K₂NiS₂ (Immm, No. 71)
functional: r2SCAN
hole mass (along a): 1.2 m_e
hole mass (along b): 4.2 m_e

Cu12Ga3Al (P4/mmm)
functional: r2SCAN
permittivity at 633 nm (ε1): -9.4
permittivity at 633 nm (ε2): 9.0

CoIrAgCu (Pmm2)
functional: PBEsol
bulk modulus: 202 GPa

C₁₁H₁₈O₃S₂ (P2₁, No. 4)
functional: HSE06
calculated least direct gap: 5.12 eV
calculated band gap with spin-orbit coupling: 5.12 eV

CuGa₄Al (I4/mcm, No. 140)
functional: r2SCAN
interband ε2 (3 eV): 12
interband ε2 (5 eV): 3.6

a-BTmO₃ in contact with gallium nitride
functional: r2SCAN
remark: a learned potential made the glass
insulator density: 6.220 g/cm³
insulator's optical permittivity: 3.060

rutile SnO2 (P42/mnm), vacancy of O next to a vacancy of O
functional: PBE0
remark: at or just beyond a band edge in HSE06
transition level above valence band (+2/+1): 3.32 eV
transition level below conduction band (+2/+1): 0.23 eV

ScNb₂Pd₉ (P4/mmm, No. 123)
functional: r2SCAN
volume: 15.4 Å³ per atom

Tl₂AlF₅ (Cmcm, No. 63)
functional: r2SCAN
electron Frohlich coupling: 6.47
hole Frohlich coupling: 8.10
mean longitudinal polar phonon: 28 meV

PdAs₂O₆ (P-31m, No. 162)
functional: r2SCAN
energy of formation: -1.09 eV per atom

Hf₇Ti₅N₁₆ (Pm, No. 6)
functional: HISS+SOC
remark: doubtful: it includes the strain energy of another functional's geometry
energy of mixing from Hf3N4 and Ti3N4 in the Pnma structure: 33.00 meV/atom

Ba₂Rh₃PdBi₄ (P-4m2, No. 115)
functional: r²SCAN+rVV10
unscreened plasma energy of free electrons: 3.77 eV
least unscreened plasma energy over polarisations: 2.34 eV
lowest plasmon: 10.75 eV
plasmonic quality −ε1/ε2 at 633 nm: 0.37
sunlight absorbed by an opaque piece: 44 %
daylight through a 10 nm film: 48 %

cubic CrN
functional: HSE06
calculated band gap: 1.47 eV

CuGeAsS (Pca2₁, No. 29)
functional: HSE06
energy of formation: -0.26 eV per atom

SrAgGa (C2/m, No. 12)
functional: r2SCAN
states at the Fermi level per eV per atom of its element (Sr 4d): 0.43
states at the Fermi level per eV per atom of its element (Ag 4d): 0.036
states at the Fermi level per eV per atom of its element (Ga 4s): 0.030
states at the Fermi level per eV per atom of its element (Ga 4p): 0.48

CaH₂F₄ (Fddd, No. 70)
functional: HSE06+BSE
binding energy of the lowest direct exciton: 1.708 eV
energy of the lowest bright exciton: 8.434 eV
refractive index at 589 nm with excitons: 1.450

Pd₅SnTe₂, neutral antisite Pd on the Sn sublattice (Pd_Sn) in a sheet, 32 atoms per supercell, pure elements as reference
functional: PET-OMAD-S (machine-learned potential)
defect formation energy: 2.35 eV

ZrSe₂ (P-6m2, No. 187)
functional: r²SCAN+rVV10
energy above hull: 92 meV/atom
cohesive energy: 5.27 eV/atom
density: 5.33 g/cm³
experiment: ZrSe2 (P-3m1): cohesive energy = 5.09 eV per atom (heats of formation), density = 5.47 g/cm³

YGe (I4₁/amd, No. 141), (001) slab, 16.0 Å slab
functional: r²SCAN+rVV10
calculated band gap: 0.00 eV
experiment: bulk YGe (Cmcm): band gap = 0 eV (metallic, no gap)

P213 RhSi(110) on F-43m BP(110)
functional: r²SCAN+rVV10 with HSE06 band edges
remark: this method failed a lab check: a barrier's change between two metals on one substrate
electron barrier: 1.39 eV
hole barrier: 0.56 eV

ullmannite-type IrSbSe (P213)
functional: r2SCAN
energy above hull: 0.0 meV/atom
cohesive energy: 4.61 eV/atom
density: 10.8 g/cm³
formation energy with spin-orbit coupling: -0.531 eV/atom
experiment: density = 11.04 g/cm³ (pyrite type, 298 K, ordered, X-ray density)

Sn₇Sb (I-42m, No. 121)
functional: PET-OMAD-S (machine-learned potential)
lowest optical phonon at the zone centre (negative if imaginary): 29.60 cm⁻¹

La4Al3In (C2/m)
functional: r²SCAN+SOC
volume: 27.4 Å³ per atom

BaZnBi₃ (Pmn2₁, No. 31)
functional: r²SCAN+rVV10
plasma frequency: 3.38 eV
rms Fermi velocity: 6.41 ×10⁵ m/s
resistivity times mean free path: 28.8 ×10⁻¹⁶ Ω m²
lowest plasma frequency: 2.74 eV
highest plasma frequency: 4.31 eV
resistivity times mean free path along best axis: 18.3 ×10⁻¹⁶ Ω m²

Sc₃Fe₂Ge₃ (Cmcm, No. 63)
functional: r2SCAN
elastic constant (C44): 63.1 GPa
elastic constant (C55): 66.4 GPa
elastic constant (C66): 85.3 GPa

Rb₂Ca₂USe₆ (C2/m, No. 12)
functional: r²SCAN+rVV10
energy above hull: 68 meV/atom
cohesive energy: 4.25 eV/atom
density: 4.45 g/cm³
formation energy with spin-orbit coupling: -1.692 eV/atom

bromellite (BeO), Li–Li complex (Li_Be–Li_Be)
functional: PBE0
binding energy (positive if they attract) (Li_Be(-1) + Li_Be(0) → Li_Be–Li_Be(-1)): 0.44 eV
binding energy (positive if they attract) (Li_Be(-1) + Li_Be(-1) → Li_Be–Li_Be(-2)): -0.82 eV

NiP₂ (Pnnm, No. 58)
functional: r2SCAN
reflectance (450 nm): 56 %
reflectance (550 nm): 54 %
reflectance (633 nm): 56 %
reflectance (650 nm): 55 %

MgFe2O4 (Fd-3m)
functional: PET-OMat-S (machine-learned potential)
remark: not the ground state
shear modulus (Hill average): 62.87 GPa
Young's modulus (Hill average): 166.1 GPa
elastic constant C11: 206.5 GPa
elastic constant C12: 129.1 GPa
elastic constant C44: 87.04 GPa
Poisson's ratio (Hill average): 0.321
experiment: MgFe2O4 (alloy, Fd-3m): shear modulus = 80.1 GPa (ultrasonics at 300 MPa)

Y₂PaMoO₈ (Cmmm, No. 65)
functional: r2SCAN
electrons per atom (filled shells, Y 4d): 1.1
band centre from the valence band top (filled shells, Y 4d): -4.65 eV
electrons per atom (filled shells, Pa 6d): 1.5
band centre from the valence band top (filled shells, Pa 6d): -5.12 eV
electrons per atom (filled shells, Pa 5f): 1.5
band centre from the valence band top (filled shells, Pa 5f): -3.65 eV

Y2FeSbO7 (Imma)
functional: r²SCAN+U
bulk modulus: 188 GPa

Sb₃O₄F (Cc, No. 9)
functional: r2SCAN
hole mass (along c): 3.0 m_e
hole mass (along b): 6.1 m_e